DFT results

At the r2SCAN+rVV10 level, Tl4As (P4/nbm) shows an ε′(633 nm) of -3.7 and an optical dielectric constant (imaginary part, 633 nm) of 26.
At the r2SCAN with HSE06 band edges level, P replacing Si in BaGeSi3O9 (P-6c2) (growth conditions giving the lowest defect formation energy) shows a midgap formation energy of 0.63 eV.
At the r2SCAN level, NaSnF5 (C2/c) shows an electron effective mass along the c axis of 0.65 m_e, an electron effective mass along b of 0.75 m_e and an effective mass of electrons normal to the (100) plane of 0.83 m_e.
At the B3LYP level, Ga32O47Te (C2) shows a volume of 10.3 Å³/atom.
According to r2SCAN, paracelsian (Al2BaSi2O8) has a strongest infrared line wavenumber of 953 cm^-1, an IR intensity of the most intense mode of 1204 km/mol, a total IR intensity of 8586 km/mol and a max. polar LO freq. of 1129 cm^-1.
According to HSE06, monoclinic ZrO2 has a calculated direct band gap of 5.26 eV. In the lab, it shows a smallest direct gap of 5.3 eV (monoclinic, electron energy loss spectroscopy).
According to HSE06, F replacing O (site 2 of 2) in TiNa2TeO6 (R3) (1 out of 18) has a calculated widest band gap in the vicinity of the Fermi level of 2.319 eV, a calculated highest occupied to lowest unoccupied eigenvalue gap of 1.218 eV, a total spin moment per cell of 1 μB and a largest on-site spin moment of 0.172 μB.
At the r2SCAN with HSE06 band edges level, Mn replacing Al in Al2O3 (Pbcn) (remark: further charges may be stable) shows an unpaired-electron count n_unp at a net charge of +1 of 3, an unpaired-electron count n_unp at a net charge of 0 of 4 and an unpaired-electron count n_unp at a net charge of -1 of 5.
At the r2SCAN level, kyanite-type Al2GeO5 (P-1) shows a static k value of 8.6.
At the MACE-MPA-0 (machine-learned potential) level, Au3Nb (P4/nmm) (cell parameters taken from VAu3) (remark: doubtful: it relaxed to a cell whose proportions differ from the given one's by over 8%) shows a lowest zone-center optical phonon frequency (negative if imaginary) of 47.27 cm^-1.
At the r2SCAN level, GaKAs2O7 (P-1) shows an electric field gradient V_zz at Ga of 2.76 ×10²¹ V/m², a η_Q(Ga) of 0.20, an unsigned quadrupole coupling constant (QCC) of Ga of 11.4 MHz and a highest-frequency Ga NQR line of 5.73 MHz.
At the r2SCAN level, AgPt2Y (P4/mmm) shows an electric field gradient V_zz at Y of -4.20 ×10²¹ V/m², a η_Q(Y) of 0.00, an electric field gradient V_zz at Ag of -7.38 ×10²¹ V/m² and a η_Q(Ag) of 0.00.
According to HSE06+D3, a 2D sheet of Ga5InSe2S4 (Cm) (2L) has a cleavage energy of 0.21 J m⁻².
At the r2SCAN+rVV10 level, SnBeK2S4 (I-4) shows a calculated E_g of 2.87 eV.
At the r2SCAN+rVV10 level, ZnPo (P63mc) shows an E_f of -0.27 eV atom⁻¹.
At the r2SCAN+rVV10 level, GaN(110) [F-43m] with a C(110) [Fd-3m] overlayer shows a work of interfacial separation of 2.75 J m⁻² and a smallest cross-interface atomic separation of 1.49 angstrom.